HSE06 gives Pd2Se3 (space group Cmcm) a calculated minimum direct band gap of 0.96 eV and a calculated electronic band gap E$_{g}$ with SOC included of 0.95 eV.
HSE06 gives Cs4CmO4 (space group C2/m) a calculated minimum direct band gap of 1.97 eV and a calculated electronic band gap E$_{g}$ with SOC included of 1.85 eV.
HSE06 predicts that NaCr4Ru(CO)20(C2HNF2)3(CN)F2 (space group P1) has a calculated minimum direct band gap of 2.31 eV.
HSE06 gives CrCuO$_{2}$ (space group #12) a calculated minimum direct band gap of 3.50 eV. Measurements on CrCuO2 (R-3m) find a smallest direct gap of 3.24 eV (powder, 295 K, diffuse reflectance).